{"formula": "MnMg2Br6", "sg": "P-31m", "xc": "r2SCAN+U+rVV10 shifted to the HSE06 gap", "refractive index at long wavelengths": 1.87, "electronic permittivity": 3.48, "refractive index at 589 nm": 1.90, "birefringence at long wavelengths": 0.032, "birefringence at 589 nm": 0.034, "Abbe number": 36}
{"formula": "PuMnKS3", "sg": "Cmcm", "xc": "r2SCAN+rVV10", "energy above hull [meV/atom]": 33, "cohesive energy [eV/atom]": 4.54, "density [g/cm³]": 4.74, "formation energy with spin-orbit coupling [eV/atom]": -1.640}
{"formula": "amorphous Al89La11 oxynitride with 43% N", "xc": "r2SCAN+rVV10", "remark": "a learned potential made the glass", "electronic dielectric constant": 3.69, "static dielectric constant": 11.2}
{"formula": "NiCuTl2Cl6", "sg": "I4/mmm", "xc": "r2SCAN+U", "site moments (Cu) [μB]": -0.50, "site moments (Ni) [μB]": 1.62}
{"formula": "InSbS", "sg": "Cm", "case": "sheet, 1 layer", "xc": "r2SCAN+D3(BJ)", "computed band gap [eV]": 1.48}
{"formula": "Eu2Cu2In", "sg": "Immm", "xc": "PET-OMat-S (machine-learned potential)", "shear modulus (Hill average) [GPa]": 21.98, "Young's modulus (Hill average) [GPa]": 56.65, "Poisson's ratio (Hill average)": 0.289, "longitudinal speed of sound in a polycrystal [km/s]": 3.118, "transverse speed of sound in a polycrystal [km/s]": 1.699, "elastic Debye temperature [K]": 196.1}
{"formula": "Al2SbBi", "case": "(110) surface slab, thickness ~9 Å, As replacing the outermost Bi atoms", "xc": "GGA-PBEsol", "electron affinity [eV]": 4.23}
{"formula": "amorphous Nb2O5-ZrO2 (molar ratio 43.9:56.1)", "xc": "r2SCAN with HSE06's shift", "remark": "a learned potential made the glass", "computed Tauc gap [eV]": 4.242, "refractive index at 633 nm": 2.209}
{"formula": "orthorhombic CoHoO3", "experimental value": "volume 10.27 Å³/atom (diffraction)", "xc": "r2SCANh", "volume [Å³ per atom]": 10.0}
{"formula": "ordered Mg0.25Cd0.25Zn0.5O", "sg": "I-42m", "xc": "HSE", "computed smallest direct gap [eV]": 2.474}
{"formula": "SnCa4P", "sg": "P4/mmm", "xc": "r2SCAN+SOC", "density of states within about 0.2 eV of the Fermi level [states/eV per atom]": 0.390}
{"formula": "PtLaCl", "sg": "R-3m", "xc": "r2SCAN+rVV10", "formation energy [eV per atom]": -1.87}
{"formula": "Sc3CuGa3", "sg": "C2/m", "xc": "r²SCAN", "elastic constant (C44) [GPa]": 69.1, "elastic constant (C55) [GPa]": 56.4, "elastic constant (C66) [GPa]": 53.7, "elastic constant (C15) [GPa]": 1.9, "elastic constant (C25) [GPa]": 2.9, "elastic constant (C35) [GPa]": 3.9}
{"formula": "scheelite VScO4", "xc": "GGA-PBEsol", "lowest optical phonon at the zone centre (negative if imaginary) [cm⁻¹]": 173.8, "mean lattice thermal conductivity at 300 K [W/(m K)]": 4.790, "lattice thermal conductivity across the c axis at 300 K [W/(m K)]": 5.335, "lattice thermal conductivity along the c axis at 300 K [W/(m K)]": 3.699, "mean lattice thermal conductivity at 300 K with a single isotope of each element [W/(m K)]": 4.791}
{"formula": "Hf2CoAl8", "sg": "P4/mmm", "xc": "r²SCAN", "formation energy [eV per atom]": -0.43}
{"formula": "Ba3GeO4", "sg": "Pmn21", "case": "electrons", "xc": "HSE06 with spin–orbit coupling", "highest power factor over relaxation time (300 K) [×10¹⁰ W/(m K² s)]": 11, "highest power factor over relaxation time (600 K) [×10¹⁰ W/(m K² s)]": 26, "highest power factor over relaxation time (900 K) [×10¹⁰ W/(m K² s)]": 35}
{"formula": "Au5In", "sg": "C2/m", "xc": "r²SCAN", "bulk modulus [GPa]": 136}
{"formula": "GaCd2AgSe4", "sg": "I-42m", "case": "CB electrons", "xc": "HSE06 with spin–orbit coupling", "Seebeck coefficient at 300 K (doping 1e+18 per cm³) [μV/K]": -225, "Seebeck coefficient at 300 K (doping 1e+19 per cm³) [μV/K]": -77, "Seebeck coefficient at 300 K (doping 1e+20 per cm³) [μV/K]": -21}
{"formula": "Al2VO7B2", "sg": "R32", "xc": "r2SCAN+U shifted to the HSE06 gap", "refractive index at long wavelengths": 1.60, "electronic permittivity": 2.57, "refractive index at 589 nm": 1.62, "birefringence at long wavelengths": 0.065, "birefringence at 589 nm": 0.068, "Abbe number": 55}
{"formula": "PdTi6C4", "sg": "Cmcm", "xc": "r²SCAN", "elastic constant (C11) [GPa]": 399, "elastic constant (C12) [GPa]": 132, "elastic constant (C13) [GPa]": 107, "elastic constant (C22) [GPa]": 382, "elastic constant (C23) [GPa]": 127, "elastic constant (C33) [GPa]": 347}
{"formula": "LaPd3(110) on YSe(100), lattice match 2", "xc": "r2SCAN+rVV10", "work of separation [J/m²]": 2.08, "shortest distance across [Å]": 2.55, "contact potential [eV]": 1.41}
{"formula": "P-62m SrAs(10-10) on I41/a SrZnF4(101)", "xc": "r2SCAN+rVV10", "work of separation [J/m²]": 1.76, "shortest distance across [Å]": 2.31, "interface dipole [eV]": -0.986}
{"formula": "GeH3Cl", "sg": "Cmc2_1", "xc": "HSE06+D3", "mean electron effective mass [electron masses]": 0.57}
{"formula": "NbAuS2", "sg": "P-6m2", "case": "(10-10) facet, outermost layer AuS2, subsurface Nb and, on the other side, outermost layer Nb, subsurface AuS2", "xc": "r²SCAN", "mean surface energy [J/m²]": 1.15, "mean tensile surface stress averaged over directions [N/m]": 0.4}
{"formula": "Ga4Ba", "sg": "I4/mmm", "xc": "r²SCAN", "shear modulus [GPa]": 36, "Young's modulus [GPa]": 89}
{"formula": "Ir2La4Ca", "sg": "Ima2", "xc": "r²SCAN", "formation energy [eV per atom]": -0.48}
{"formula": "Ge2Si3", "sg": "I-4m2", "xc": "SCAN+rVV10", "computed widest gap near the Fermi level [eV]": 0.649, "computed gap between filled and empty levels [eV]": 0.649}
{"formula": "Nb4AuC2Se", "sg": "P-6m2", "xc": "r²SCAN", "states at the Fermi level per eV per atom of its element (Nb 4d)": 0.73, "states at the Fermi level per eV per atom of its element (Au 5d)": 0.14, "states at the Fermi level per eV per atom of its element (C 2p)": 0.069, "states at the Fermi level per eV per atom of its element (Se 4p)": 0.14}
{"formula": "Fe4Y3GdO12", "sg": "Pm", "xc": "r2SCAN+U", "electron density of states mass [m_e]": 3.4, "effective density of conduction states at 300 K [per cm³]": 1.6e+20, "distance to the next conduction band of its spin [eV]": 0.01, "distance to the conduction bottom of the other spin [eV]": 0.01, "hole mass [m_e]": 2.6, "hole density of states mass [m_e]": 2.9}
{"formula": "BaNa2Cs2F7", "sg": "C2/m", "xc": "HSE", "sizes of the largest moments within atomic spheres (F) [μB]": 0.61}
{"formula": "Ba2Pt3AuBi4", "sg": "P-4m2", "xc": "r2SCAN+rVV10", "interband ε2 (0.5 eV)": 56, "interband ε2 (0.75 eV)": 38, "interband ε2 (1 eV)": 23, "interband ε2 (1.25 eV)": 23, "interband ε2 (1.5 eV)": 20, "interband ε2 (2 eV)": 14}
{"formula": "ZnCd2S3", "sg": "Imm2", "case": "(100) facet", "xc": "r²SCAN", "surface ionization energy [eV]": 6.25}